Simulation summary

At the PET-OMat, anharmonic (SCPH), at 300 K, on a structure that the potential relaxed and DFT didn't level, Heusler TbCu2In (temperature: 300) shows a volume at 300 K by SCPH in a learned potential of 18.56 Å³ per atom and a vibrational entropy at 300 K by SCPH in a learned potential of 171.6 J/(mol K). Experimentally, it has a volume of 18.10 Å³/atom (diffraction).

According to PET-OMAD, anharmonic (SCPH), at 300 K, on a structure that the potential relaxed and DFT didn't, MgS (F-43m) (temperature: 300) has a volume at 300 K by SCPH in a learned potential of 22.72 Å³ per atom and a vibrational entropy at 300 K by SCPH in a learned potential of 52.2 J/(mol K). Measurements on MgS (Fm-3m) find a volume of 17.61 Å³/atom (diffraction) and a standard entropy of 50.33 J/(mol K) (298.15 K).